rhombohedral MgSc₂O in R3̄m, #166
functional: HSE12s
remark: without LO-TO splitting
maximum zone-center phonon frequency (no LO-TO splitting): 420 cm^-1

orthorhombic Sc₃Se₂S in Immm, #71, +1% uniaxial strain along [001]
functional: r2SCAN meta-GGA
remark: without LO-TO splitting
maximum zone-center phonon frequency (no LO-TO splitting): 364 cm^-1

Ag2Ga2TeS3 in C2
functional: r2SCAN meta-GGA
remark: without LO-TO splitting
maximum zone-center phonon frequency (no LO-TO splitting): 343 cm^-1

L12 TiAl₃, +1% uniaxial strain along [110], other dimensions held
functional: HSE06 hybrid DFT
remark: without LO-TO splitting
maximum zone-center phonon frequency (no LO-TO splitting): 350 cm^-1

monoclinic ZnMoO₄ in P2₁/c, #14, -1.5% biaxial strain in the (001) plane
functional: r2SCAN meta-GGA
remark: without LO-TO splitting
maximum zone-center phonon frequency (no LO-TO splitting): 1011 cm^-1
measured: unstrained ZnMoO4 (P2/c): highest zone-centre phonon = 878 cm⁻¹ (powder, FT-Raman)

L21 MnCo₂Al, +2.4% biaxial strain in the (111) plane, other dimensions held
functional: r2SCAN meta-GGA
remark: without LO-TO splitting
maximum zone-center phonon frequency (no LO-TO splitting): 348 cm^-1

rhombohedral La₃FeBi in R3m, #160, +1% biaxial strain in the (0001) plane
functional: MACE-MPA-0 (machine-learned potential)
remark: without LO-TO splitting
maximum zone-center phonon frequency (no LO-TO splitting): 103 cm^-1

rhombohedral MgHfN₂ in R3̄m, #166
functional: HSE06 hybrid DFT
remark: without LO-TO splitting
maximum zone-center phonon frequency (no LO-TO splitting): 666 cm^-1

hexagonal ordered MoGe₀.₂₅Sn₀.₇₅ in P6̄m2, #187
functional: GGA-PBEsol
remark: without LO-TO splitting
maximum zone-center phonon frequency (no LO-TO splitting): 269 cm^-1

tetragonal Ba₄CdTe₅ in I4/mmm, #139, on the lattice of Ba4SrTe5
functional: PET-OMat-S (machine-learned potential)
remark: without LO-TO splitting
maximum zone-center phonon frequency (no LO-TO splitting): 138 cm^-1

D88 Zr₅Si₃
functional: r2SCAN meta-GGA
remark: without LO-TO splitting
maximum zone-center phonon frequency (no LO-TO splitting): 367 cm^-1

rhombohedral ordered Cd₀.₂Zn₀.₈Se₀.₂Te₀.₈ in R3m, #160, -1.2% biaxial strain in the (10-10) plane
functional: PET-MAD-S 1.6 (machine-learned potential)
remark: without LO-TO splitting
maximum zone-center phonon frequency (no LO-TO splitting): 225 cm^-1

trigonal ZrGe₂O₆ in P3̄1m, #162
functional: MACE-MPA-0 (machine-learned potential)
remark: without LO-TO splitting
maximum zone-center phonon frequency (no LO-TO splitting): 706 cm^-1

tetragonal Cu₂SnGaP₄ in I4̄, #82
functional: GGA-PBEsol
remark: without LO-TO splitting
maximum zone-center phonon frequency (no LO-TO splitting): 339 cm^-1

tetragonal GeO₂ in I4̄, #82
functional: HSE06 hybrid DFT
remark: without LO-TO splitting
maximum zone-center phonon frequency (no LO-TO splitting): 984 cm^-1
measured: GeO2 (rutile-type, P42/mnm): highest zone-centre phonon = 873 cm⁻¹ (300 K, micro-Raman spectroscopy)

rhombohedral ordered MgS₀.₅Te₀.₅ in R3m, #160
functional: GGA-PBEsol
remark: without LO-TO splitting
maximum zone-center phonon frequency (no LO-TO splitting): 367 cm^-1